Task: estimate the first-order quasi-harmonic phonons in HSE06 (with r²SCAN's k-mesh correction) result for HfSiO4 in I41/amd.
Answer: average linear thermal expansion coefficient at 300 K (HSE06) 2.9 ppm/°C, mean α_L (HSE06, 300–1000 K) 3.9 ppm/°C, average Grüneisen parameter at 300 K (HSE06) 0.76, isochoric temperature derivative of pressure at 300 K from the HSE06 hybrid functional 1.94 MPa/K, Reuss bulk modulus B_R at 300 K (HSE06) 224.8 GPa and constant-pressure heat capacity C_p at 300 K (HSE06) 99.6 J/(mol K)
As measured, it has a linear thermal expansion coefficient of 3.6 10⁻⁶/K (298 to 1573 K, XRD).